## Al0.825In0.175N (P63mc, film, in the basal plane, 300 K)
Experimental results
electronic permittivity: 4.61